PBEsol+DMFT predicts that a (100) slab of CrP2 in C2/m (10.6 Å film) has an electronic specific-heat coefficient γ of 4.260 mJ/(mol K²).
PBEsol+DMFT predicts that WIrRh3Ni3 in P-4m2 has an electronic specific-heat coefficient γ of 45.792 mJ/(mol K²).
PBEsol+DMFT gives Fe3Ir13 in Amm2 an electronic specific-heat coefficient γ of 90.67 mJ/(mol K²).
DFT (r2SCAN) gives LaZrCu in Cmcm a distance to the convex hull of 87 meV per atom, an E_coh per atom of 4.54 eV/atom, a DOS(EF) of 0.87 per eV per atom, an unrenormalised electronic heat capacity coefficient of 6.15 mJ/(mol K²) and a mass per unit volume of 6.87 g cm⁻³.
PBEsol+DMFT gives FeTi2Ga2 in P4/mbm an electronic specific-heat coefficient γ of 19.495 mJ/(mol K²).
DFT (r2SCAN) predicts that CaO has a volume V at T = 300 K of 13.97 Å^3/atom, a ρ(300 K) of 3.33 g cm⁻³, a B_static of 117 GPa, a bulk modulus of elasticity at 0 K of 114 GPa, a bulk modulus of elasticity at 300 K of 111 GPa and a heat capacity Cp at 300 K of 42.8 J/(mol K). When it is measured, the volume is 13.92 Å³/atom (300 K, diffraction), the density is 3.4 g/cm³ (298 K), the bulk modulus is 111 GPa (300 K) and the heat capacity is 42 J/(mol K) (single crystal, 298 K).
DFT (r2SCAN) predicts that Hf2Al3 in Fdd2 has a distance to the convex hull of 20 meV per atom, an E_coh per atom of 5.18 eV/atom, a DOS(EF) of 0.45 per eV per atom, an unrenormalised electronic heat capacity coefficient of 5.25 mJ/(mol K²), a mass per unit volume of 8.10 g cm⁻³ and a ΔHf (incl. SOC) of -0.482 eV/atom. Experimentally, it has a density of 8.036 g/cm³ (X-ray).
DFT (r2SCAN) gives ZrTi2Ru3 in P4/mmm a distance to the convex hull of 38 meV per atom, an E_coh per atom of 6.42 eV/atom, a DOS(EF) of 0.24 per eV per atom, an unrenormalised electronic heat capacity coefficient of 3.36 mJ/(mol K²) and a mass per unit volume of 8.82 g cm⁻³.